DFT results

r2SCAN meta-GGA predicts that Y2Si9B36C [Cm] has a slope of E_g versus pressure of -7.7 meV/GPa, a theoretical V(dE_g/dV) of 1.33 eV, a theoretical logarithmic volume derivative of the minimum direct bandgap of 0.97 eV and an incompressibility K of 173 GPa.
r²SCAN+rVV10 predicts that Cl₄K₂Mg [I4/mmm, #139] has a slope of E_g versus pressure of 163 meV/GPa, a theoretical V(dE_g/dV) of -4.44 eV, a theoretical logarithmic volume derivative of the minimum direct bandgap of -4.48 eV and an incompressibility K of 27.3 GPa.
r²SCAN+rVV10 gives Cl₈N₄P₄ [P4₂/n, #86] a slope of E_g versus pressure of 11.2 meV/GPa, a theoretical V(dE_g/dV) of -0.14 eV, a theoretical logarithmic volume derivative of the minimum direct bandgap of -0.31 eV and an incompressibility K of 12.2 GPa.
r2SCAN meta-GGA predicts that AgBiCu2F8 [I422] has a slope of E_g versus pressure of -40.6 meV/GPa, a theoretical V(dE_g/dV) of 3.13 eV, a theoretical logarithmic volume derivative of the minimum direct bandgap of 2.46 eV, a d ln M/d ln V of 0.12 and an incompressibility K of 77.1 GPa.
r²SCAN+U gives MgMn2Si4O12 [C2] a slope of E_g versus pressure of 12.5 meV/GPa, a theoretical V(dE_g/dV) of -1.72 eV, a theoretical logarithmic volume derivative of the minimum direct bandgap of -1.33 eV, a d ln M/d ln V of 0.21 and an incompressibility K of 137 GPa.
r2SCAN meta-GGA gives FeOSe [P21/c] a slope of E_g versus pressure of -17.5 meV/GPa, a theoretical V(dE_g/dV) of 1.56 eV, a d ln M/d ln V of 0.25 and an incompressibility K of 89.0 GPa.
r²SCAN+U predicts that CrMgO₄V [Imma, #74] has a slope of E_g versus pressure of -7.5 meV/GPa, a theoretical V(dE_g/dV) of 1.37 eV, a d ln M/d ln V of 0.22 and an incompressibility K of 182 GPa.
Measurements on BiSb3Te6 (alloy, R-3m) find a bulk modulus of 39 GPa (ultrasonic pulse-echo). r²SCAN+rVV10 predicts that BiSb₃Te₆ [Cm, #8] has a slope of E_g versus pressure of -140 meV/GPa, a theoretical V(dE_g/dV) of 3.99 eV, a theoretical logarithmic volume derivative of the minimum direct bandgap of 3.99 eV and an incompressibility K of 28.4 GPa.
r²SCAN+rVV10 gives C5H9ErN2O8 [C2221] (remark: 4f levels left out) a slope of E_g versus pressure of -22.1 meV/GPa, a theoretical V(dE_g/dV) of 1.00 eV, a theoretical logarithmic volume derivative of the minimum direct bandgap of 0.47 eV and an incompressibility K of 44.9 GPa.
r2SCAN meta-GGA gives BiO₈ScV₂ [P-3m1, #164] a slope of E_g versus pressure of 5.6 meV/GPa, a theoretical V(dE_g/dV) of -0.60 eV, a theoretical logarithmic volume derivative of the minimum direct bandgap of 0.17 eV and an incompressibility K of 106 GPa.
r2SCAN meta-GGA predicts that AgBF₅ [C2/c, #15] has a slope of E_g versus pressure of -4.9 meV/GPa, a theoretical V(dE_g/dV) of 0.10 eV, a theoretical logarithmic volume derivative of the minimum direct bandgap of 0.36 eV, a d ln M/d ln V of 0.36 and an incompressibility K of 21.0 GPa.
r²SCAN+rVV10 predicts that CsS₂Sb [P2₁/c, #14] has a slope of E_g versus pressure of -26.8 meV/GPa, a theoretical V(dE_g/dV) of 0.50 eV, a theoretical logarithmic volume derivative of the minimum direct bandgap of 0.23 eV and an incompressibility K of 18.5 GPa.